Computed values

Compound, Symmetry, System, Theory, Hill-averaged shear modulus G_H [GPa], Aggregate Young's modulus Y (VRH) [GPa], C11 [GPa], C12 [GPa], C13 [GPa], C33 [GPa], experiment
hexagonal TaV2N3, "P-6m2, #187", -, DFT (PBEsol), 260.4, 626.8, 650.1, 198.8, 147.1, 903.1, -
w-BN, P63mc, at 8 GPa, PET-OMAD-S (machine-learned potential), 370.1, 850.4, 928.7, 193.7, 74.95, 1089, "BN (zincblende, F-43m) at ambient pressure: shear modulus 410 GPa (ceramic, resonance ultrasound spectroscopy with micromechanics correction); BN (α, P63/mmc) at ambient pressure: Young's modulus 84.83 GPa (ceramic, 298 K, hot-pressed, parallel to pressing direction)"